First-principles data

r²SCAN run on monoclinic TlY(SO4)2 in C2/m, no. 12 finished: energy above hull (E_hull) = 20 meV/atom, cohesive energy of the solid = 4.95 eV per atom, density = 3.95 g/cm³, heat of formation with spin-orbit effects included = -2.033 eV per atom
r²SCAN run on C15 ZrCo2 in Fd-3m finished: N(E) within ~0.2 eV of E_F = 1.217 states/eV per atom
r2SCAN+U run on tetragonal Sr2CrZrO6 in I4/m, no. 87 finished: magnetization M = 0.00 μ_B/atom
r²SCAN run on orthorhombic BaMgSi(101) surface in Pnma, no. 62, Ba-terminated, with BaSi beneath, from the bulk band edges finished: valence band maximum below the vacuum level = 2.18 eV
r²SCAN run on chalcopyrite GaAlAs2 in I-42d, at 300 K finished: lattice thermal conductivity along the a axis = 40 W/(m K), κ_L,b = 40 W/(m K), lattice part of the thermal conductivity along c = 39 W/(m K); vs experiment: Al0.5Ga0.5As (alloy, F-43m): thermal conductivity 11 W/(m K) (alloy)
r2SCAN+rVV10 run on Si0.35Al0.26Mg0.23B0.16O0.67N0.59 glass (remark: a learned potential made the glass) finished: ⟨Z*⟩ of Al = 2.69 e, ⟨Z*⟩ of B = 1.97 e, ⟨Z*⟩ of Mg = 2.08 e, ⟨Z*⟩ of N = -2.20 e, ⟨Z*⟩ of O = -1.88 e, ⟨Z*⟩ of Si = 3.10 e
r2SCAN shifted to the HSE06 gap run on tetragonal Y4Si2O7S3 in I4_1/amd, no. 141 finished: photon energy hν at the 1 per micron onset of direct absorption = 3.93 eV, calculated excess of the optical onset over the energy gap = 0.40 eV, photon energy hν at the 10 per micron onset of direct absorption = 4.34 eV, α_dir(589 nm) = 0.00 per μm, ideal solar cell efficiency for a 0.5 μm thick absorber with direct absorption only = 0.1 %
r²SCAN run on orthorhombic Mn3Ir5 in Cmmm, no. 65 finished: magnetization M = 0.26 μ_B/atom
HSE run on rhombohedral Ga3Al2N3P2(11-20) surface in R3m, no. 160, 6.8 Å slab finished: valence band maximum below the vacuum level = 5.56 eV
r²SCAN run on orthorhombic ordered AlP0.6As0.4 in Imm2, no. 44, at 1 GPa (remark: without LO-TO splitting) finished: highest Γ-point phonon frequency = 453 cm-1
r²SCAN run on rhombohedral LiGdS2 in R-3m, no. 166 (remark: the magnetic order is undecided) finished: magnetization M = 1.75 μ_B/atom
r²SCAN run on monoclinic Cu2SiSeS2 in Cc, no. 9 finished: calculated lowest direct bandgap = 1.192 eV
DFT-LDA run on β-InSe in P6_3/mmc, no. 194, under uniaxial strain of +1% in the [0001] direction finished: wavenumber of the lowest-lying optical phonon at the Brillouin zone centre (negative if imaginary) = 21.06 cm-1
GGA-PBEsol run on rhombohedral Mg2CoWO6 in R3, no. 146 finished: maximum site-projected spin moment = 2.448 Bohr magnetons
r²SCAN run on orthorhombic ScIr5 in Cmmm, no. 65 finished: colour parameter L* = 85, redness (a*) = 0.00, CIE b* = 3, CIELAB chroma = 3
PET-OMat-S (machine-learned potential) run on HgSnBiSb in I212121 finished: average volume per atom = 38.3 Å3/atom
r²SCAN run on LiBaPuS3 in Cmcm finished: V_zz at the Li nucleus = -0.052 ×10²¹ V/m², EFG asymmetry parameter η at the Li site = 0.05, size of the Li NMR quadrupolar coupling C_Q = 0.050 MHz, Li NQR frequency ν_NQR (highest line) = 0.025 MHz, V_zz at the Ba nucleus = 1.75 ×10²¹ V/m², EFG asymmetry parameter η at the Ba site = 0.46
r2SCAN+SOC run on CuAl7 in P4/mmm, on the lattice of AgAl7 (remark: doubtful) finished: N(E) within ~0.2 eV of E_F = 0.346 states/eV per atom
r²SCAN run on YScSn2 in Pmc21, 119Sn Mössbauer spectrum finished: mean isomer shift δ with respect to CaSnO3 or SnO2 = 1.88 mm/s
HSE03 run on tetragonal ordered In0.2Al0.8Sb in I-4m2, no. 119, -1.6% biaxial strain parallel to (001) finished: calculated lowest direct bandgap = 1.560 eV
r²SCAN run on trigonal Hf3Mn8Al in P3m1, no. 156 finished: D(E_F) = 0.62 per eV per atom
r2SCAN+rVV10 run on monoclinic C3H7N3O4S in P2_1/c, no. 14 finished: V_zz at the S nucleus = 6.81 ×10²¹ V/m², EFG asymmetry parameter η at the S site = 0.03, size of the S NMR quadrupolar coupling C_Q = 11.4 MHz, S NQR frequency ν_NQR (highest line) = 5.71 MHz
r2SCAN+rVV10 run on I4/mcm Ta5Ge3 (110)/F-43m AlSb (110) finished: smallest cross-interface atomic separation = 2.48 Å, potential step due to the interface dipole = -0.36 eV
HSE run on cubic CuHgCr4S8 in F-43m, no. 216 finished: calculated band gap = 0.00 eV
LAK run on half-Heusler HoNiSb, r²SCAN-relaxed geometry (remark: 4f levels left out) finished: calculated band gap = 0.55 eV; vs experiment: band gap 0.15 eV (thermal activation gap)
r²SCAN run on tetragonal Ti2Ni2Pd2InAl in P-4m2, no. 115 finished: wavelength of the dip in reflectivity = 670 nm, reflectivity at the dip = 46 %
r2SCAN+D3(BJ) run on trigonal NbWS3Te in P3m1, no. 156 finished: incompressibility = 56 GPa
r²SCAN run on monoclinic Ba3CuRu2O9 in P2_1/m, no. 11 finished: G = 50.0 GPa, Young's modulus E = 130 GPa, Poisson ratio (ν) = 0.30, density = 6.64 g/cm³, inverse volume compressibility = 108 GPa, A^U = 0.45
r²SCAN run on tetragonal Pb4ZrTi3O12 in I4mm, no. 107 finished: energy above hull (E_hull) = 17 meV/atom, cohesive energy of the solid = 5.83 eV per atom, density = 7.77 g/cm³, heat of formation with spin-orbit effects included = -2.513 eV per atom
DFT-LDA run on rhombohedral Ba3Ta2O8 in R-3m, no. 166 finished: average volume per atom = 16.3 Å3/atom
GGA-PBEsol run on tetragonal Ti2SiGeO8 in I-4m2, no. 119, same cell size and shape as Hf2SiGeO8 (remark: without LO-TO splitting) finished: highest Γ-point phonon frequency = 874 cm-1
HSE run on monoclinic NaMgMnBr5 in C2/c, no. 15 finished: calculated band gap = 4.70 eV